MACE-MPA-0 (machine-learned potential) run on TiSb2 (space group I4/mcm) finished: volume = 22 Å³/atom; vs lab value: volume 21.51 Å³/atom (293 K, diffraction)
GW (G0W0@PBEsol) run on MgO (space group Fm-3m), -1% biaxial strain in the (110) plane finished: calculated smallest direct gap = 7.362 eV; vs lab value: unstrained MgO (Fm-3m): band gap 7.8 eV
PBE run on Y2Fe3Ir (space group P6_3/mmc, No. 194) finished: net magnetic moment = 0.0 μB/atom
LDA (VWN) run on CrB-type nickel monoboride, at p = 3 GPa finished: calculated band gap = 0.0 eV; vs lab value: NiB (Cmcm) at ambient pressure: band gap 0 eV (metallic, no gap)